- vanadium antimonate [I41/amd, #141]: HSE06 calculated minimum direct band gap 2.30 eV
- moissanite-6H (carborundum): PET-OMAD-S (machine-learned potential) cell volume per atom 10.3 Å3/atom [measured: volume = 10.36 Å³/atom (6-layer polytype, diffraction)]
- CSi3 [P3m1, #156]: revPBE density of states within about 0.2 eV of the Fermi energy 0.257 states/eV per atom
- CuLi4Cl5 [R3m, #160]: r2SCAN+rVV10 ΔEf -1.80 eV atom⁻¹
- SnGaBaH [P3m1, #156]: r2SCAN+rVV10 ΔEf -0.65 eV atom⁻¹
- MgBF4I [Cm, #8]: r2SCAN ΔEf -2.78 eV atom⁻¹
- NbBiS2 [P-6m2, #187]: r2SCAN+rVV10 smallest principal plasma frequency 1.49 eV, plasma frequency maximized over polarization directions 6.34 eV, root-mean-square Fermi speed ⟨v_F²⟩^(1/2) 12.31 10⁵ m/s, resistivity–MFP product 23.3 10⁻¹⁶ Ω m², resistivity × electron MFP, best axis 16.4 10⁻¹⁶ Ω m², highest ρλ among the transport axes 140.5 10⁻¹⁶ Ω m²
- bismuth tellurium chloride [P63mc, #186]: rev-vdW-DF2 exfoliation energy 16.6 meV/Å²
- RuScSr2O6 [P21/c, #14]: r2SCAN cell volume per atom 12.7 Å3/atom
- CuPtIrRu [P3m1, #156]: r2SCAN orientation-averaged ρλ product 6.221 10⁻¹⁶ Ω m², resistivity–mean free path product in the basal plane 5.263 10⁻¹⁶ Ω m², (ρλ)_c 9.780 10⁻¹⁶ Ω m², Poisson's ratio νH in the Hill approximation 0.330, longitudinal sound velocity vl (polycrystalline) 4.941 km s⁻¹, transverse elastic wave velocity in the polycrystal 2.490 km s⁻¹
- V2O3F [Imma]: r2SCAN+U+rVV10 site magnetic moment (max.) 1.46 Bohr magnetons, saturation magnetic polarisation Js 0.56 T, E(lowest non-FM order) − E(FM) 20.4 meV per magnetic atom
- NaYPo2 [P-3m1]: r2SCAN+rVV10 calculated band gap Eg 1.24 eV
- terbium orthovanadate [I41/amd, #141]: r2SCAN optical dielectric constant 3.98, frequency of the lowest-lying optical mode 90 cm^-1, highest zone-centre phonon wavenumber with the longitudinal-optical (LO) correction 968 cm^-1, negative-permittivity bandwidth in the 770–1250 cm⁻¹ range 115 cm^-1
- UNiSb2 [P4/nmm]: r2SCAN+rVV10 net magnetization 0.00 μB per atom
- A15 SnZr3: PBEsol cell volume per atom 21.5 Å3/atom [measured: volume = 22.31 Å³/atom (diffraction)]
- YRuRhB2 [Fdd2]: PBE ΔEf -0.64 eV atom⁻¹